Calculated properties

praseodymium cobalt germanide (PrCoGe2) (Cmcm, #63) | DFT-r2SCAN | atomic volume 18.8 Å^3/atom
Sc3Cu9Ga2 (Immm) | DFT-r2SCAN | principal component of the electric field gradient at the gallium site 6.00 ×10²¹ V/m² | EFG asymmetry parameter η at the Ga site 0.91 | magnitude of the Ga quadrupole coupling constant 24.8 MHz | highest-frequency Ga NQR line 14.0 MHz
Ca2RuGa intermetallic (R3m, #160) | r²SCAN+rVV10 | D_calc 3.76 g/cm^3
zinc nickel tin oxide (ZnNiSnO4) (Imma, #74) | r²SCAN+U | energy above the convex hull 7 meV/atom | D_calc 6.39 g/cm^3 | formation enthalpy with spin-orbit coupling -1.693 eV per atom
yttrium scandium telluride (YSc6Te8) (Fm-3m, #225) | r²SCAN+rVV10 | C11 146 GPa | C12 18.6 GPa | C44 26.6 GPa
K3MoO3(PO4) (C2/m, #12), T/K = 300 | DFT-r2SCAN | 100 × F_cubic/F_harmonic at classical thermal displacements 16
copper gold fluoride (CuAu2F8) (P21/c, #14), (001) slab, top layer half a plane of Au2F6, then F, from the bulk band edges | DFT-HSE06 | E_vac − E_VBM 9.90 eV
weberite-type Na2NiCrF7 | r²SCAN+U | K/μ 1.81 | longitudinal sound velocity 5.75 km/s | transverse acoustic velocity 3.24 km/s | mean acoustic wave velocity 3.61 km/s | Debye temp. 465 K | κ_min 1.3 W/(m·K)
alpha-Sm2S3 (Pnma), at 300 K | DFT-r2SCAN | median velocity of phonons carrying heat along the worst-conducting direction 1.9 km/s | median lifetime of heat-carrying phonons along the direction of lowest thermal conductivity 12 ps
D03 Fe3Ga (Fm-3m, #225) | RPBE | spin magnetic moment μ_S on the iron atom 2.47 μB; vs measured: ordered moment = 1.7 μB (for Fe)
Y2RhSn intermetallic (P4/mmm, #123) | DFT-r2SCAN | average Bader charge of Y 1.55 e | average Bader charge of Rh -1.83 e | average Bader charge of Sn -1.27 e
Co2Pd3Ni4 intermetallic (C2/m, #12) | PBEsol+DMFT | largest long-lived d-shell local moment in the paramagnetic state 1.642 μB | maximum short-time (τ = 0) d-shell moment 1.894 μB
TaTiW2 intermetallic (Fm-3m, #225) | DFT-r2SCAN | compression modulus 227 GPa
cubic K2LiAlF6 (Fm-3m), electrons | r²SCAN with spin–orbit coupling | Seebeck coefficient S at T = 300 K and doping concentration 1e+18 cm⁻³ -420 μV K⁻¹ | Seebeck coefficient S at T = 300 K and doping concentration 1e+19 cm⁻³ -228 μV K⁻¹ | Seebeck coefficient S at T = 300 K and doping concentration 1e+20 cm⁻³ -76 μV K⁻¹
sodium aluminum gallium selenide (Na2AlGaSe4) (I-42m, #121) | SevenNet-l3i5 (machine-learned potential) | atomic volume 23.7 Å^3/atom
HfCu3S4 (P-43m) | HSE12s+SOC | atomic volume 22.9 Å^3/atom
rocksalt manganese monoxide (Fm-3m, #225) | r²SCAN+rVV10 | magnetic moment per atom 0.00 Bohr magnetons per atom
TiV4W intermetallic (F-43m, #216) | HSEsol | atomic volume 13.8 Å^3/atom
rubidium tin gallium fluoride (RbSnGaF6) (P1, #1), lattice fixed to that of RbSnAlF6 | DFT-PBEsol | calculated minimum direct band gap 4.599 eV
lutetium tantalum phosphide (LuTaP2) (P63/mmc, #194), (10-13) slab | DFT-r2SCAN | work function φ 3.11 eV
NaCuMgF6 (P312) | DFT-HSE06 | calculated lowest direct bandgap 4.28 eV
Al2B3N5 (I-4m2) | HSEsol | calculated energy band gap 3.65 eV
hafnium rhodium iridium germanide (Hf2RhIrGe2) (Pmc21, #26) | DFT-r2SCAN | real part ε_1 of the complex permittivity for 633 nm light 7.9 | imaginary part of the relative permittivity at 633 nm 22
phosphoric acid (Cm, #8), at 1 GPa | HSE06+BSE | binding energy E_b of the lowest-energy direct exciton 1.274 eV | energy of the first bright exciton 7.012 eV | n(589 nm) with excitonic effects 1.616; vs measured: H3PO4 (P21/c) at ambient pressure: refractive index = 1.455 (at 589 nm, least principal value)